DFT results

Crystal, Space group, Case, experiment, Method, Remark, Result
I4/mmm VNi3(001) on Pbca HfO2(001), -, -, -, r2SCAN+rVV10, this method failed a lab check: work of separation, work of separation (WoS) 3.07 J/m²
CsTlAgCl3, P21/m, -, -, r2SCAN+rVV10, -, electric field gradient Vzz at Ag 7.40 ×10²¹ V/m²; EFG asymmetry parameter η at the Ag site 0.63
La3Ge3Cl2, C2/m, -, -, HSE06 + spin-orbit coupling, -, smallest eigenvalue of the σ/τ tensor at zero doping and 300 K 11 ×10¹⁸ per Ω m s; smallest eigenvalue of the σ/τ tensor at zero doping and 600 K 10 ×10¹⁸ per Ω m s; smallest eigenvalue of the σ/τ tensor at zero doping and 900 K 9.3 ×10¹⁸ per Ω m s
Nd2SnS5, Pbam, -, -, HSE, 4f levels left out, calculated energy band gap 0.63 eV
V3S, I-42m, -, -, r²SCAN, -, frequency-pressure slope of the highest phonon mode 3.4 cm-1/GPa; mode Grüneisen parameter of the highest-frequency phonon 1.55; smallest Gruneisen parameter of phonon modes at 50 cm-1 and above -3.2; incompressibility 212 GPa
Ta4WC2N3, P3m1, -, -, GGA-PBEsol, -, ΔEf -0.88 eV atom⁻¹
K2PdCl4, P4/mmm, -, volume 28.77 Å³/atom (diffraction), LAK, -, volume per atom 28.7 Å³ per atom
PdAsO4·H2O, C2/c, -, -, r²SCAN, -, ΔEf -0.96 eV atom⁻¹
RhPtAu2, P4mm, -, -, r²SCAN, -, intraband plasma frequency 4.69 eV; Fermi velocity vF (rms) 4.65 ×10⁵ m/s; resistivity–mean free path product (ρλ) 12.0 ×10⁻¹⁶ Ω m²; plasma frequency along the direction where it is lowest 4.18 eV; maximum plasma frequency 4.92 eV; resistivity scaling figure of merit ρλ for the best axis 10.1 ×10⁻¹⁶ Ω m²
MnPtSe4, C2/m, "sheet, 2 layers", -, r2SCAN+rVV10, not the ground state, energy of cleavage 0.39 J/m²
Al2InP3, P6322, under biaxial strain of -3.6% in the (10-10) plane, -, GFN1-xTB (tight binding), -, volume per atom 18.3 Å³ per atom
Fr2ZnF5, P4/mmm, +2% uniaxial strain parallel to [110], -, PET-MAD-S 1.6 (machine-learned potential), -, lowest optical phonon frequency at Γ (imaginary shown as negative) 37.63 cm^-1
RbCaHgCl5, C2/c, -, -, r2SCAN+rVV10, -, Ca quadrupolar coupling magnitude 2.52 MHz; frequency of the uppermost Ca NQR line 0.540 MHz
P4/mmm BaNb7O9(001) on F-43m ZnS(110), -, -, -, r2SCAN+rVV10, this method failed a lab check: work of separation, work of separation (WoS) 0.556 J/m²
ScNi4Pb, Cmmm, -, -, r²SCAN, -, "near-Fermi-level density of states (DOS, window half-width ≈ 0.2 eV) 0.881 states/eV per atom"
Mg2HgCdSe4, I-42m, -, -, r2SCAN and r2SCAN+rVV10, -, maximum polar LO phonon wavenumber 317 cm^-1
Zn2Cd2S2SeTe, C2, -, -, r²SCAN, -, lattice constant a 8.225 Å; lattice constant b 11.86 Å; lattice constant c 5.830 Å; ρ_calc 5.139 g/cc; average nearest-neighbor distance 2.457 Å
AgZnAsO4, I-4, -, -, r2SCAN + spin-orbit coupling, -, thermoelectric power of the undoped crystal parallel to the a axis at 900 K -550 μV/K; Seebeck coefficient Sc of the undoped material at 900 K -802 μV/K
MnCr2TaO8, Cmmm, -, -, r2SCAN+U, -, ΔEf -2.38 eV atom⁻¹
amorphous Si73C27 at 2.516 g/cm³, -, -, -, r²SCAN, a learned potential made the glass, static relative permittivity 18.912
Co4NiPt3, Cm, -, -, GGA-PBEsol, -, volume per atom 12.4 Å³ per atom
Zn2Al7, P-31m, -, -, r²SCAN, -, resistivity–mean free path product along the worst axis 6.37 ×10⁻¹⁶ Ω m²
FeP4, C2221, -, -, r²SCAN, -, 11 component of the elastic stiffness tensor in Voigt notation 372 GPa; 12 component of the elastic stiffness tensor in Voigt notation 93.5 GPa; 13 component of the elastic stiffness tensor in Voigt notation 32.4 GPa; 22 component of the elastic stiffness tensor in Voigt notation 313 GPa; 23 component of the elastic stiffness tensor in Voigt notation 16.0 GPa; 33 component of the elastic stiffness tensor in Voigt notation 358 GPa
monoclinic gallium sesquioxide, -, complex formed by a substitutional N impurity at the O site and a substitutional In impurity at the Ga site, -, r²SCAN, -, lowest total energy found for defects 3.64 Å apart minus that of the nearest pair in the -1 charge state -0.02 eV